Simulation summary

- cadmium metaarsenate in P-31m: PBEsol lattice constant a 4.880 Å, lattice constant c 4.889 Å, density 5.899 g/cm³, mean distance to the nearest neighbour 1.902 Å, shortest distance from As to its first shell of neighbours 1.851 Å, longest distance from As to its first shell of neighbours 1.851 Å; vs experimental value: a = 4.827, c = 4.866 Å (293 K, diffraction)
- Cs2F6Pd in Fm-3m: r²SCAN highest vibration at Γ, without the longitudinal shift 587 cm⁻¹, frequency of the strongest Raman line 220 cm⁻¹, scattering efficiency of the strongest Raman line above 50 cm⁻¹ 114.5 10⁻⁹ per cm and steradian, scattering efficiency of all the Raman lines above 50 cm⁻¹, longitudinal ones aside 274.3 10⁻⁹ per cm and steradian, share of the strongest Raman line in the area of all above 50 cm⁻¹, longitudinal ones aside 42 %
- Al2AsP in P-4m2: HSE06@PBE calculated band gap 1.91 eV
- Br3InPb in R3c: r²SCAN density 4.83 g/cm³, cohesive energy 2.76 eV/atom
- scheelite-type rubidium periodate: r²SCAN formation energy -0.79 eV/atom
- β-MgMoO4 in C2/m: r²SCAN density 3.81 g/cm³, energy above competing phases -46 meV/atom, cohesive energy 5.61 eV/atom
- AlF6RbTl2 in Fm-3m: r²SCAN electronic permittivity by r2SCAN 2.67
- Co3Cu4K4S8 in P1: r²SCAN net magnetic moment 0.26 μB/atom
- CdHgSe2 in P-4m2: HSE06 (remark: doubtful: it includes the strain energy of another functional's geometry) energy of mixing from HgSe and CdSe in the F-43m structure 7.056 meV/atom
- B2F2O3Pb in P31m: r²SCAN ratio of the best direction's lattice thermal conductivity to the worst's at 300 K by the Boltzmann equation in r2SCAN 2.50, lattice thermal conductivity in its worst direction at 300 K by the Boltzmann equation in r2SCAN 4.07 W/(m K), mean width of the phonons, as a share of their frequency, in r2SCAN at 300 K 1.2 %, lattice thermal conductivity in its best direction at 300 K by the Boltzmann equation in r2SCAN 10.18 W/(m K), free path beyond which half of the heat is carried at 300 K by the Boltzmann equation in r2SCAN 29.0 nm, mean lattice thermal conductivity with one isotope of each element at 300 K by the Boltzmann equation in r2SCAN 8.25 W/(m K)
- L12 Pd3Sc: r²SCAN phonon-limited resistivity at 300 K 11.3 μΩ cm
- bismuth tellurochloride in Pnma: r2SCAN+rVV10 density 6.79 g/cm³, cohesive energy 2.76 eV/atom
- Cd2SSe in P-4m2, -0.8% (001) biaxial strain: PBEsol longitudinal speed of sound in a polycrystal 3.866 km/s, transverse speed of sound in a polycrystal 1.740 km/s, elastic Debye temperature 196.4 K
- Li3F2 in P-3m1: PBE density 1.83 g/cm³, energy above competing phases 66 meV/atom, cohesive energy 3.72 eV/atom, states at Fermi level 0.08 per eV per atom
- Cs2SnAs2 in Ibam: r2SCAN+rVV10 volume 39.3 Å³/atom; vs experimental value: volume 39.40 Å³/atom (diffraction)
- AsF5Na2 in P-1: r²SCAN calculated least direct gap 5.51 eV
- Nb2Be2Si in Fdd2: r²SCAN net magnetic moment 0.00 μB/atom
- SbSeTh in P4/nmm: r²SCAN density 8.90 g/cm³, energy above competing phases 35 meV/atom, cohesive energy 5.12 eV/atom, states at Fermi level 0.44 per eV per atom
- brucite MgH2O2 in P-3m1, +2.4% shear strain between [11-20] and [1-100]: PBE0@PBE calculated band gap 7.24 eV
- NaNbSe2 in P63/mmc: r²SCAN hole mass in the heaviest direction 0.94 mₑ, holes' distance to the next band at their edge 0.86 eV, electrons' least distance to the next band, among the states near their edge 0.56 eV, holes' least distance to the next band, among the states near their edge 0.54 eV
- AlLaO6Te in P312: r²SCAN net magnetic moment 0.00 μB/atom
- CuI2Li in P3m1: r2SCAN+rVV10 formation energy -0.74 eV/atom
- Ga2SSe2 in Cc: HSE06 calculated least direct gap 2.70 eV
- hexagonal ReB2 in P63/mmc, +1% uniaxial strain along [0001]: r²SCAN phonon-limited resistivity at 300 K 6.4 μΩ cm
- NaP2ScSe6 in P-31c: G0W0 from r2SCAN calculated excess of the least direct gap over the band gap by G0W0, before the exciton 0.01 eV
- zinc-blende gallium arsenide, shear strain of +2.25% between the [110] and [001] directions: PBE+D3 energy relative to the unstrained cell 2.023 meV/atom, shear stress 1.177 GPa
- ScNiAl2 in Cmcm: r²SCAN density 4.15 g/cm³, energy above competing phases -56 meV/atom, cohesive energy 4.65 eV/atom, states at Fermi level 0.40 per eV per atom
- Ca2MgRh5Si2 in P4/mbm: a learned potential, quasi-harmonic to first order, on a structure that the potential relaxed and DFT didn't thermal expansion along c at 300 K by a learned potential 13.2 10⁻⁶/K
- wurtzite cobalt(II) oxide in P63mc: r2SCAN+U volume 11.9 Å³/atom; vs experimental value: CoO (Fm-3m): volume 9.68 Å³/atom (diffraction)
- BaGe12Pd4 in Im-3: r²SCAN density 7.18 g/cm³, energy above competing phases 99 meV/atom, cohesive energy 4.04 eV/atom, states at Fermi level 0.48 per eV per atom
- β-AlGaO3: r²SCAN formation energy -2.67 eV/atom
- Hf2TaNbC4 in P4/mmm: PBEsol phonon-limited resistivity at 300 K 19.8 μΩ cm